lanthanum sulfate (C2/c, monoclinic)
functional: r²SCAN
remark: without LO-TO splitting
ω_max(Γ): 1277 1/cm

Pb3CdS4 (R-3m, rhombohedral)
functional: GGA-PBEsol
remark: without LO-TO splitting
ω_max(Γ): 242 1/cm

MgZn2O3 (I4/mmm), -2.25% uniaxial strain along [001]
functional: GGA-PBEsol
remark: without LO-TO splitting
ω_max(Γ): 540 1/cm

IrAgNiAl3 (P4mm)
functional: PET-OMat-S (machine-learned potential)
remark: without LO-TO splitting
ω_max(Γ): 372 1/cm

alpha-Sn (Fd-3m), -1% biaxial strain in the (001) plane
functional: GFN1-xTB (tight binding)
remark: without LO-TO splitting
ω_max(Γ): 218 1/cm
expt.: Sn (alpha-Sn, diamond structure, Fd-3m): highest zone-centre phonon = 197 cm⁻¹ (film, Raman spectroscopy)

CsTlCl2 (Fm-3m)
functional: r²SCAN+rVV10
remark: without LO-TO splitting
ω_max(Γ): 137 1/cm

Na3PO4 (R3c)
functional: r²SCAN
remark: without LO-TO splitting
ω_max(Γ): 1042 1/cm

SrMg2Sb2 (P-3m1, trigonal)
functional: GGA-PBEsol
remark: without LO-TO splitting
ω_max(Γ): 238 1/cm